Computed values

| Crystal | Symmetry | System | Functional | Remark | Result | experimental value |
|---|---|---|---|---|---|---|
| Cs<sub>4</sub>K<sub>2</sub>SbP | P-6m2 | +2% uniaxial strain along [0001], other dimensions held | HSE06 | - | theoretical lowest direct bandgap 0.819 eV; strain energy 1.006 meV/atom; stress along the uniaxial loading direction (positive for tension) 0.343 GPa | - |
| LaInS<sub>2</sub> | R-3m | +1.5% biaxial strain in the (0001) plane | GW (G₀W₀@PBEsol) | - | theoretical lowest direct bandgap 2.530 eV | - |
| C<sub>6</sub>H<sub>3</sub>F<sub>3</sub> | C2/c | at 3 GPa | HSE06+D3 | - | theoretical lowest direct bandgap 5.519 eV | - |
| SbSO | I4/mmm | on the lattice of SbSeO | PBEsol | doubtful: the gap is so narrow that the bands may be crossed or inverted | theoretical lowest direct bandgap 0.367 eV | - |
| Ba<sub>4</sub>N<sub>2</sub>HCl | R-3m | on the lattice of Sr4N2HCl | HSE06 | - | theoretical lowest direct bandgap 1.465 eV | - |
| MgZn<sub>4</sub>S<sub>4</sub>Se | R3m | +3% biaxial strain in the (0001) plane | HSE06 | - | theoretical lowest direct bandgap 2.718 eV | - |
| Ti<sub>2</sub>CN<sub>4</sub> | P-3m1 | - | GLLB-SC | - | theoretical lowest direct bandgap 2.655 eV | - |
| alpha-AgGaO2 | R-3m | -3% biaxial strain in the (0001) plane | HSE06 | - | theoretical lowest direct bandgap 3.331 eV | unstrained AgGaO2 (β, cristobalite structure, Pna21): band gap 2.18 eV |
| Zn<sub>5</sub>STe<sub>4</sub> | R3m | +1.12% shear strain between [11-20] and [0001] | r²SCAN | - | theoretical lowest direct bandgap 0.967 eV | - |
| 4H-tin disulfide | P6<sub>3</sub>mc | - | HSE06+D3 | - | theoretical lowest direct bandgap 2.537 eV | SnS2 (P-3m1): smallest direct gap 2.88 eV (optical measurement) |
| Al3BN4 | R3m | - | CAM-B3LYP | - | theoretical lowest direct bandgap 8.661 eV | - |
| C<sub>17</sub>H<sub>15</sub>NS<sub>4</sub> | P1 | - | PBEsol+D3(BJ) | - | theoretical lowest direct bandgap 0.877 eV | - |
| BeZnGeSiAs<sub>4</sub> | I-4 | - | HSE12 | - | theoretical lowest direct bandgap 2.036 eV | - |
| hafnium diselenide (HfSe<sub>2</sub>) | R-3m | - | HSE06+D3 | - | theoretical lowest direct bandgap 2.246 eV; G<sub>H</sub> 14.95 GPa; aggregate Young's modulus Y (VRH) 37.84 GPa; C<sub>11</sub> 119.6 GPa; C<sub>12</sub> 22.48 GPa; C<sub>13</sub> 4.65 GPa | HfSe2 (1T, P-3m1): smallest direct gap 2.02 eV (reflectivity) |
| GaAl<sub>3</sub>N<sub>4</sub> | P3m1 | -0.75% uniaxial strain along [0001] | PBEsol | - | theoretical lowest direct bandgap 3.344 eV | Al0.75Ga0.25N (alloy, wurtzite, P63mc): band gap 5.25 eV (film, 300 K, deep-UV photoluminescence) |
| Fr5HBr4 | I4/m | - | HSE06 | - | theoretical lowest direct bandgap 3.822 eV | - |